According to r2SCAN+rVV10, BaSrAuSb (space group F-43m) has a formation energy of -1.07 eV/atom.
According to HSE, TaPdNi2 (space group P4/mmm) (remark: doubtful: it includes the strain energy of another functional's geometry) has a formation energy of -0.18 eV/atom.
At the HSE level, monoclinic Li2TiO3 shows a formation energy of -2.75 eV/atom. In experiments on it, the formation enthalpy is -1671 kJ/mol (298.15 K, National Bureau of Standards selected value).
According to vdW-DF-cx, orthorhombic SnS (space group Pnma) has a formation energy of -0.52 eV/atom. Measurements on it find a formation enthalpy of -100.42 kJ/mol, or -0.52039 eV/atom (298 K).
At the r2SCAN+rVV10 level, Zr2Ni2GeSi (space group P4mm) shows a formation energy of -0.87 eV/atom.
At the r²SCAN level, Mn2ZnAl3 (space group Pmma) shows a formation energy of -0.17 eV/atom.
According to r2SCAN+D3, Cs2CO3 (space group P21/c) has a formation energy of -1.92 eV/atom. In the lab, it shows a formation enthalpy of -1119 kJ/mol (298 K).
According to r²SCAN, W3B (space group Cmcm) has a formation energy of -0.12 eV/atom.
According to r²SCAN, K2Y2B2P4O16(OH)2 (space group P-1) has a formation energy of -2.68 eV/atom.
At the r2SCAN+SOC level, TlAsS2 (space group R3m) shows a formation energy of -0.19 eV/atom.
According to DFT-LDA, AuS (space group P21/c) (remark: doubtful: it relaxed to a cell whose proportions differ from the given one's by over 8%) has a formation energy of -0.06 eV/atom.
At the r2SCAN+rVV10 level, Cu2ZnSnTeSe3 (space group Cm) shows a formation energy of -0.39 eV/atom.
At the r2SCAN+D3(BJ) level, Ba2InO3Cl (space group P4/nmm) shows a formation energy of -2.65 eV/atom.
According to DFT-LDA, Au3SbSe4 (space group P-43m) has a formation energy of 0.20 eV/atom.
At the HSE level, W2CoNi2Si4 (space group Imm2) shows a formation energy of 0.05 eV/atom.
At the HSE level, TaW2Ti4Cr2 (space group C2/m) (remark: doubtful: it includes the strain energy of another functional's geometry) shows a formation energy of 0.33 eV/atom.
At the r2SCAN+rVV10 level, AcNpN2I (space group P21/m) shows a formation energy of -1.68 eV/atom.
According to BEEF-vdW, Co3Pt2 (space group P-3m1) (remark: doubtful: it includes the strain energy of another functional's geometry) has a formation energy of 0.09 eV/atom.
According to DFT-LDA, Hg3Mg5S5Se3 (space group P3m1) (remark: doubtful: it includes the strain energy of another functional's geometry) has a formation energy of -0.96 eV/atom.
At the r²SCAN level, EuZn(OH)4·H2O (space group P-1) shows a formation energy of -1.48 eV/atom.
At the r²SCAN level, NiWP2 (space group P63/mmc) shows a formation energy of -0.51 eV/atom.
At the rev-vdW-DF2 level, TaNi6In (space group P4/mmm) shows a formation energy of -0.27 eV/atom.
At the r²SCAN level, ScNiCu2 (space group I4/mmm) shows a formation energy of -0.25 eV/atom.
At the r²SCAN level, Na5HBr3F (space group Cm) shows a formation energy of -1.70 eV/atom.